Computed values

We ran DFT-r2SCAN on Si19C4 in P-43n and found that its atomic volume is 19 Å^3/atom.
When trigonal Cu2Ga2HfMg in P-3m1 is calculated with PET-OMAD-S (machine-learned potential), the atomic volume is 16 Å^3/atom.
We ran DFT-r2SCAN on tetragonal AsBrZn2 in P-4m2 and found that its atomic volume is 25 Å^3/atom.
When trigonal Pt2ScZn2Zr in P-3m1 is calculated with DFT-r2SCAN, the atomic volume is 17 Å^3/atom.
When monoclinic O4SbY in P2_1/c is calculated with DFT-r2SCAN, the atomic volume is 12 Å^3/atom.
We ran BLYP on tetragonal manganese germanium diarsenide (MnGeAs2) in I-42d and found that its atomic volume is 25 Å^3/atom.
When cubic InPdPtSc in F-43m is calculated with DFT-r2SCAN, the atomic volume is 17 Å^3/atom.
We ran DFT-r2SCAN on orthorhombic PScZr2 in Cmcm and found that its atomic volume is 20 Å^3/atom.
When orthorhombic Ca2CdS3 in Immm is calculated with vdW-DF3-opt2, the atomic volume is 23 Å^3/atom.
We ran DFT-PBEsol on orthorhombic BaCa3S4 in Cmmm and found that its atomic volume is 25 Å^3/atom.
When monoclinic CuKMnS3 in P2_1/m is calculated with DFT-r2SCAN, the atomic volume is 20 Å^3/atom.
We ran DFT-r2SCAN on orthorhombic CaMn2O5 in Pmmn and found that its atomic volume is 10 Å^3/atom.
When orthorhombic AuGaHfO3 in Pbca is calculated with DFT-r2SCAN, the atomic volume is 13 Å^3/atom.
When trigonal Cr4Mn3S8SbZn2 in P31m is calculated with DFT-r2SCAN, the atomic volume is 17 Å^3/atom.
In the lab, AuBrSe (Pnma) shows a volume of 25.44 Å³/atom (diffraction). When triclinic AuBrSe in P-1 is calculated with r2SCAN+D3(BJ), the atomic volume is 28 Å^3/atom.
Experimentally, SeTa2 (P4/nmm) has a volume of 18.67 Å³/atom (diffraction). When tetragonal SeTa2 in P4/nmm is calculated with vdW-DF-cx, the atomic volume is 18 Å^3/atom.